Crystal  Space group  Case  Theory  Calculated band-gap energy [eV]  experimental value
GaGeO<sub>3</sub>  P-31m  -  HSE06 hybrid DFT  3.86  -
SrF<sub>2</sub>  P4/nmm  -  HISS  9.91  -
GeBiTe<sub>3</sub>  P-31m  -  HSE06+D3(BJ)  0.77  -
alpha-Ag<sub>3</sub>VO<sub>4</sub>  -  on the r2SCAN structure  r2SCANh  1.87  -
HgCr2S4  Fd-3m  on the r2SCAN structure  G0W0 from r2SCAN  1.02  optical gap = 1.4 eV (optical absorption edge)
Sn2AlNbO6  Pmm2  -  HSE06 hybrid DFT  2.06  -
Lu2Se3  R-3c  -  MS2  2.20  -
AgC<sub>2</sub>N<sub>3</sub>  Pnma  -3% uniaxial strain along [001], other dimensions held  B1WC  4.86  -
C<sub>12</sub>H<sub>10</sub>Cl<sub>2</sub>N<sub>2</sub>O<sub>2</sub>  P-1  -  HSE06 hybrid DFT  4.38  -
LaAgPb<sub>2</sub>Al  I-4m2  on the lattice of LaAgGa2Al  WC  0.00  -
Li<sub>4</sub>SrCu<sub>3</sub>F<sub>12</sub>  Im-3  -  r2SCAN+U  3.70  -
ordered BaTeSe<sub>0.5</sub>S<sub>0.5</sub>  P1  +2.4% biaxial strain in the (001) plane, other dimensions held  GW (G0W0 from r2SCAN)  2.01  -
SrYCuTe3  Cmcm  -  HSE06 hybrid DFT  1.22  -
Ta2Nb2AsN3  Pmm2  -  rSCAN  0.18  -
HfPdCuAl  F-43m  -  r2SCAN meta-GGA  0.00  -
Rb2ClF6  I4/mmm  -  r2SCAN meta-GGA  1.27  -
CuMnNpS4  Imma  -  r2SCAN meta-GGA  0.00  -
Cs<sub>2</sub>Bi(CO<sub>3</sub>)<sub>2</sub>  C2/m  -  HSE06 hybrid DFT  2.12  -
Sr<sub>4</sub>SbAsI<sub>2</sub>  P2/m  -  HSE06 hybrid DFT  1.71  -
Tl3Ga3Se4Te2  Cm  -  HSE06+D3(BJ)  0.26  -
CuFePb  P4/nmm  on the lattice of CuFeSb  r2SCAN meta-GGA  0.00  -
BaAg2HfTeS2Se  P1  -  HSE06 hybrid DFT  2.37  -
Li<sub>2</sub>CaMoF<sub>8</sub>  I-4  -  HSE06 hybrid DFT  3.59  -
ordered CdTe<sub>0.5</sub>Se<sub>0.25</sub>S<sub>0.25</sub>  I-4  -  GW (G0W0 from r2SCAN)  1.69  -